DFT results

Q: What does r2SCAN meta-GGA give for hexagonal TaHfB4 [P6/mmm, hexagonal]?
A: The E_hull is 21 meV/atom, the cohesive energy Ec is 7.40 eV atom⁻¹, the density of states at the Fermi energy is 0.20 per eV per atom, the γ_bare is 2.88 mJ/(mol K²), the density is 11.78 g cm⁻³ and the spin-orbit-corrected formation energy per atom is -0.883 eV atom⁻¹.

Task: estimate the r2SCAN meta-GGA result for V3AlC [Pnma].
Answer: E_hull 119 meV/atom, cohesive energy Ec 5.43 eV atom⁻¹, density of states at the Fermi energy 0.74 per eV per atom, γ_bare 8.75 mJ/(mol K²) and density 5.24 g cm⁻³

Task: estimate the r2SCAN meta-GGA result for FeCo15Ni4 [P4/mmm].
Answer: E_hull 37 meV/atom, cohesive energy Ec 4.71 eV atom⁻¹, density of states at the Fermi energy 0.81 per eV per atom, γ_bare 38.0 mJ/(mol K²) and density 9.05 g cm⁻³

Task: estimate the r2SCAN meta-GGA result for orthorhombic PaCoRbS3 [Cmcm, orthorhombic].
Answer: E_hull 11 meV/atom, cohesive energy Ec 4.96 eV atom⁻¹, density of states at the Fermi energy 0.21 per eV per atom, γ_bare 3.06 mJ/(mol K²), density 5.35 g cm⁻³ and spin-orbit-corrected formation energy per atom -1.510 eV atom⁻¹

Q: What does r2SCAN meta-GGA give for monoclinic ZrCr2Na3Se6 [C2/m, monoclinic]?
A: The E_hull is 30 meV/atom, the cohesive energy Ec is 3.82 eV atom⁻¹, the density of states at the Fermi energy is 0.43 per eV per atom, the γ_bare is 12.2 mJ/(mol K²) and the density is 4.65 g cm⁻³.

Task: estimate the r2SCAN meta-GGA result for monoclinic Bi2Pt5 [C2/c, monoclinic].
Answer: E_hull 59 meV/atom, cohesive energy Ec 4.81 eV atom⁻¹, density of states at the Fermi energy 0.55 per eV per atom, γ_bare 8.96 mJ/(mol K²), density 16.74 g cm⁻³ and spin-orbit-corrected formation energy per atom -0.009 eV atom⁻¹

Task: estimate the r2SCAN meta-GGA result for tetragonal Ga2ZnCa5 [I4/mcm, tetragonal].
Answer: E_hull 29 meV/atom, cohesive energy Ec 2.54 eV atom⁻¹, density of states at the Fermi energy 0.63 per eV per atom, γ_bare 12.00 mJ/(mol K²) and density 2.85 g cm⁻³

Q: What does r²SCAN+rVV10 give for rhombohedral Np3URb4S8 [R-3m, rhombohedral]?
A: The E_hull is 0.0 meV/atom, the cohesive energy Ec is 4.93 eV atom⁻¹, the density of states at the Fermi energy is 0.05 per eV per atom, the γ_bare is 1.9 mJ/(mol K²), the density is 5.63 g cm⁻³ and the spin-orbit-corrected formation energy per atom is -1.818 eV atom⁻¹.

Task: estimate the r2SCAN meta-GGA result for B2 InTm.
Answer: E_hull 17 meV/atom, density of states at the Fermi energy 0.50 per eV per atom, γ_bare 2.36 mJ/(mol K²) and density 9.35 g cm⁻³

Task: estimate the r²SCAN+rVV10 result for orthorhombic Bi3Rh [Pnma, orthorhombic].
Answer: E_hull 41 meV/atom, cohesive energy Ec 3.50 eV atom⁻¹, density of states at the Fermi energy 0.52 per eV per atom, γ_bare 4.96 mJ/(mol K²), density 11.24 g cm⁻³ and spin-orbit-corrected formation energy per atom -0.088 eV atom⁻¹
In the lab, it shows a density of 11.34 g/cm³ (powder, 293 K, annealed at 250 C, immersion in CCl4).

Task: estimate the r²SCAN+rVV10 result for rhombohedral PtLa2Te [R-3m, rhombohedral].
Answer: E_hull 34 meV/atom, cohesive energy Ec 5.78 eV atom⁻¹, density of states at the Fermi energy 0.41 per eV per atom, γ_bare 3.84 mJ/(mol K²), density 8.11 g cm⁻³ and spin-orbit-corrected formation energy per atom -1.491 eV atom⁻¹

Task: estimate the r2SCAN meta-GGA result for orthorhombic ZnPtMg2 [Pmmn, orthorhombic].
Answer: E_hull 57 meV/atom, cohesive energy Ec 3.20 eV atom⁻¹, density of states at the Fermi energy 0.35 per eV per atom, γ_bare 3.32 mJ/(mol K²), density 7.94 g cm⁻³ and spin-orbit-corrected formation energy per atom -0.540 eV atom⁻¹

Q: What does r2SCAN meta-GGA give for ScRu2Sn [Fm-3m]?
A: The E_hull is 0.0 meV/atom, the cohesive energy Ec is 5.51 eV atom⁻¹, the density of states at the Fermi energy is 0.90 per eV per atom, the γ_bare is 8.48 mJ/(mol K²), the density is 9.35 g cm⁻³ and the spin-orbit-corrected formation energy per atom is -0.532 eV atom⁻¹.

Q: What does r2SCAN meta-GGA give for TiSi2 [Pnma]?
A: The E_hull is 90 meV/atom, the cohesive energy Ec is 5.13 eV atom⁻¹, the density of states at the Fermi energy is 0.16 per eV per atom, the γ_bare is 1.14 mJ/(mol K²) and the density is 3.99 g cm⁻³.
In the lab, TiSi2 (C54, Fddd) shows a density of 4.04 g/cm³. In the lab, TiSi2 (Fddd) shows a Sommerfeld coefficient of 3.36 mJ/(mol K²) (from 1.6 to 22 K, from the heat capacity, on a single crystal).

Task: estimate the r2SCAN meta-GGA result for tetragonal Pt4Y2Ge3Sb [P-4m2, tetragonal].
Answer: E_hull 101 meV/atom, cohesive energy Ec 5.39 eV atom⁻¹, density of states at the Fermi energy 0.55 per eV per atom, γ_bare 13.0 mJ/(mol K²), density 11.2 g cm⁻³ and spin-orbit-corrected formation energy per atom -0.855 eV atom⁻¹

Q: What does r2SCAN meta-GGA give for Sc5As4Te [Immm]?
A: The E_hull is 31 meV/atom, the cohesive energy Ec is 4.94 eV atom⁻¹, the density of states at the Fermi energy is 0.21 per eV per atom, the γ_bare is 5.0 mJ/(mol K²), the density is 5.04 g cm⁻³ and the spin-orbit-corrected formation energy per atom is -1.551 eV atom⁻¹.